DFT results

HSEsol run on YAu2 [I4/mmm] finished: density of states within about 0.2 eV of the Fermi level = 0.298 states/eV per atom, mean Fermi velocity = 7.609 10⁵ m/s
optB88-vdW run on N5W3Zr2 [#187], at the lattice parameters of Ti2W3N5 finished: density of states within about 0.2 eV of the Fermi level = 0.282 states/eV per atom
optB88-vdW run on WGe2 [I4/mmm], +1.5% uniaxial strain along [100], other dimensions held finished: density of states within about 0.2 eV of the Fermi level = 0.317 states/eV per atom, mean Fermi velocity = 4.364 10⁵ m/s, energy relative to the unstrained cell = 3.215 meV/atom, uniaxial stress, positive in tension = 4.370 GPa
r2SCAN+SOC run on TaCuGe [P4/nmm] finished: density of states within about 0.2 eV of the Fermi level = 0.164 states/eV per atom
GGA-PBEsol run on B2Os3Y [#191] finished: density of states within about 0.2 eV of the Fermi level = 0.528 states/eV per atom, shear modulus (Hill average) = 134.2 GPa, Young's modulus (Hill average) = 346.4 GPa, elastic constant C11 = 435.2 GPa, elastic constant C12 = 213.6 GPa, elastic constant C13 = 182.0 GPa
HSE06 run on C2Ta2WZr [#156], at the lattice parameters of Ta2NbWC2 finished: density of states within about 0.2 eV of the Fermi level = 0.131 states/eV per atom
GGA-PBEsol run on NaAu5Zn [I-4m2], on the lattice of SrAu5Zn (remark: doubtful: the k-mesh, or the interpolation on it, may be too coarse) finished: density of states within about 0.2 eV of the Fermi level = 0.241 states/eV per atom
LDA run on AgGeP [#160], at the lattice parameters of NaGeP finished: density of states within about 0.2 eV of the Fermi level = 0.320 states/eV per atom, mean Fermi velocity = 5.944 10⁵ m/s
r²SCAN run on C4Hf4Nb [#87], biaxial ε∥ = -2%, (001) plane finished: density of states within about 0.2 eV of the Fermi level = 0.441 states/eV per atom, energy relative to the unstrained cell = 15.32 meV/atom, mean in-plane stress, positive in tension = -9.239 GPa
rVV10 run on NbS4Te2W2 [#8] finished: density of states within about 0.2 eV of the Fermi level = 0.417 states/eV per atom
GGA-PBEsol run on RbMnSb [P4/nmm] (remark: not the ground state) finished: density of states within about 0.2 eV of the Fermi level = 0.712 states/eV per atom, spin polarisation near the Fermi level = -18.78 %, largest spin moment on one atom = 3.764 μB, magnetocrystalline anisotropy per volume (positive for an easy axis) = 0.321 MJ/m³, orbital moment of the most magnetic element = 0.052 μB [experimental value: ordered moment 4.22 μB (for Mn, at 9.9 K, by neutron diffraction)]
r²SCAN run on Pd2Pt6Si [#71] finished: density of states within about 0.2 eV of the Fermi level = 0.987 states/eV per atom
LDA run on Pt2Mo-type MoNi2 [#71], biaxial ε∥ = -1.5%, (001) plane finished: density of states within about 0.2 eV of the Fermi level = 0.697 states/eV per atom, mean Fermi velocity = 3.846 10⁵ m/s
HSE06 run on GeMgV [#129], P = 2 GPa finished: density of states within about 0.2 eV of the Fermi level = 0.431 states/eV per atom
GGA-PBEsol run on Au2Ga2SnSr, (11-20) surface slab, thickness ~9 Å, Cu replacing the outermost Au atoms (remark: doubtful) finished: density of states within about 0.2 eV of the Fermi level = 0.408 states/eV per atom
LDA run on AuCsF6Fr2 [#225] finished: density of states within about 0.2 eV of the Fermi level = 0.937 states/eV per atom
LAK run on CuTi4Zn [#123] finished: density of states within about 0.2 eV of the Fermi level = 0.672 states/eV per atom
LDA run on NTaV2 [#12] finished: density of states within about 0.2 eV of the Fermi level = 0.630 states/eV per atom, mean Fermi velocity = 3.070 10⁵ m/s
r²SCAN run on Al2PtTa6 [#189] finished: density of states within about 0.2 eV of the Fermi level = 0.453 states/eV per atom
HSEsol run on AlGeZn3 [#186] (remark: doubtful: the k-mesh, or the interpolation on it, may be too coarse) finished: density of states within about 0.2 eV of the Fermi level = 0.300 states/eV per atom
LDA+SOC run on AuLa2Rh [#160] finished: density of states within about 0.2 eV of the Fermi level = 0.545 states/eV per atom, mean Fermi velocity = 3.234 10⁵ m/s
r²SCAN run on LaCo2B2 [Fddd] (remark: doubtful: the average over energy may be far from the value at the Fermi level itself, and can even change the other way) finished: density of states within about 0.2 eV of the Fermi level = 0.433 states/eV per atom
GGA-PBEsol run on InNSc2Y [#123], +1.5% axial strain in the [110] direction finished: density of states within about 0.2 eV of the Fermi level = 0.461 states/eV per atom, energy relative to the unstrained cell = 2.784 meV/atom, uniaxial stress, positive in tension = 3.138 GPa
GGA-PBEsol run on BaGa(100) surface [#139], 3.7 Å thick finished: density of states within about 0.2 eV of the Fermi level = 1.471 states/eV per atom